DFT results

V6SiAs (space group Pm-3)
functional: DFT-PBEsol
lowest optical phonon at the zone centre (negative if imaginary): 158.1 cm⁻¹

HgZn3Se2Te2 (space group P3m1), ε_[11-20] = +1.5%, uniaxial
functional: N12
lowest optical phonon at the zone centre (negative if imaginary): 23.59 cm⁻¹

C40 VSi2 (space group P6_222), ε_[11-20] = +1.2%, uniaxial
functional: DFT-PBEsol
lowest optical phonon at the zone centre (negative if imaginary): 155.8 cm⁻¹

Ta2TiSi3C6 (space group P3m1), +3.6% shear deformation between [0001] and [11-20]
functional: DFT (r2SCAN)
lowest optical phonon at the zone centre (negative if imaginary): 47.86 cm⁻¹

Na3La3S3Te2Se (space group Cm)
functional: DFT (r2SCAN)
lowest optical phonon at the zone centre (negative if imaginary): 57.84 cm⁻¹
mean electronic relative permittivity: 5.478
long-wavelength refractive index (mean over directions): 2.340

PtAg2Cu3 (space group P2/m)
functional: DFT-PBEsol
lowest optical phonon at the zone centre (negative if imaginary): 56.62 cm⁻¹

1T-SnSe2, P = 1 GPa
functional: r2SCAN+D3(BJ)
lowest optical phonon at the zone centre (negative if imaginary): 127.9 cm⁻¹
mean lattice thermal conductivity at 300 K: 7.268 W/(m K)
lattice thermal conductivity across the c axis at 300 K: 9.905 W/(m K)
mean lattice thermal conductivity at 300 K with a single isotope of each element: 7.421 W/(m K)
measured: SnSe2 (P-3m1) at ambient pressure: thermal conductivity = 0.9 W/(m K) (single crystal, along c, 300 K, laser flash), thermal conductivity = 6.9 W/(m K) (single crystal, in the basal plane, 300 K, laser flash)

BaAu2 (space group P6/mmm)
functional: hybrid DFT (HSE06)
lowest optical phonon at the zone centre (negative if imaginary): 47.25 cm⁻¹

Ge3C (space group P-6m2)
functional: PET-MAD-S 1.6 (machine-learned potential)
lowest optical phonon at the zone centre (negative if imaginary): 51.79 cm⁻¹

Sc2CuIn (space group P4/mmm)
functional: PET-MAD-S 1.6 (machine-learned potential)
lowest optical phonon at the zone centre (negative if imaginary): 104.7 cm⁻¹

BiSF (space group P3m1)
functional: r2SCAN+D3(BJ)
lowest optical phonon at the zone centre (negative if imaginary): 113.5 cm⁻¹

NbRu2Ni3Al4 (space group P4mm)
functional: SevenNet-0 (machine-learned potential)
lowest optical phonon at the zone centre (negative if imaginary): 58.99 cm⁻¹

InAl4As2Sb3 (space group Cm), +2% uniaxial strain along [010], other dimensions held
functional: DFT (r2SCAN)
lowest optical phonon at the zone centre (negative if imaginary): 47.07 cm⁻¹

Fe3Ni2 (space group R-3m)
functional: EAM (force field)
lowest optical phonon at the zone centre (negative if imaginary): 64.90 cm⁻¹

AgCuGa2O4 (space group P-6m2), under biaxial strain of -3.6% in the (0001) plane
functional: DFT (LDA)
lowest optical phonon at the zone centre (negative if imaginary): 37.01 cm⁻¹

LiCa2NSe (space group P4/mmm)
functional: PET-MAD-S 1.6+D3(BJ) (machine-learned potential)
lowest optical phonon at the zone centre (negative if imaginary): 116.2 cm⁻¹

Cu2TlAlSeS3 (space group P1)
functional: DFT-PBEsol
lowest optical phonon at the zone centre (negative if imaginary): 60.81 cm⁻¹

WMo5 (space group C2/m)
functional: DFT-PBEsol
lowest optical phonon at the zone centre (negative if imaginary): 147.1 cm⁻¹

ScBN2 (space group R3m)
functional: DFT (r2SCAN)
lowest optical phonon at the zone centre (negative if imaginary): -125.7 cm⁻¹
mean electronic relative permittivity: 6.805
long-wavelength refractive index (mean over directions): 2.609
birefringence (extraordinary less ordinary index): -0.112

PdAs2 (space group C2/c)
functional: DFT-PBEsol
lowest optical phonon at the zone centre (negative if imaginary): 69.37 cm⁻¹
mean lattice thermal conductivity at 300 K: 13.82 W/(m K)
mean lattice thermal conductivity at 300 K with a single isotope of each element: 14.03 W/(m K)

Bi2CrAlO6 (space group R3), on the lattice of Bi2CrGaO6
functional: hybrid DFT (HSE06)
lowest optical phonon at the zone centre (negative if imaginary): 67.89 cm⁻¹

Pt3PdFe4 (space group P4mm)
functional: PET-OMat-S (machine-learned potential)
lowest optical phonon at the zone centre (negative if imaginary): 40.32 cm⁻¹

Ba3S2Te (space group P-3m1)
functional: DFT (r2SCAN)
lowest optical phonon at the zone centre (negative if imaginary): 58.65 cm⁻¹
mean lattice thermal conductivity at 300 K: 2.809 W/(m K)
lattice thermal conductivity across the c axis at 300 K: 2.702 W/(m K)
lattice thermal conductivity along the c axis at 300 K: 3.023 W/(m K)
mean lattice thermal conductivity at 300 K with a single isotope of each element: 2.827 W/(m K)

Zn5S4Se (space group R3m)
functional: DFT-PBEsol
lowest optical phonon at the zone centre (negative if imaginary): 43.07 cm⁻¹
mean electronic relative permittivity: 6.356
long-wavelength refractive index (mean over directions): 2.521